Computed values

* chalcopyrite AgAlSe2 (space group I-42d), on the r2SCAN structure: HSE06 with spin-orbit coupling calculated E_gap 2.25 eV [experiment: band gap 2.55 eV]
* Ag5CrF8 (space group #14): DFT (r2SCAN) incompressibility 54 GPa
* Cu15AgGa4 (space group #123): DFT (r2SCAN) mean atomic volume 12.3 Å³/atom
* PbZrO3(011) with a cubic HfO2(111) overlayer: r2SCAN+rVV10 with HSE06 band edges valence band offset E_v(HfO2) − E_v(PbZrO3) -1.24 eV, conduction band offset E_c(HfO2) − E_c(PbZrO3) 0.66 eV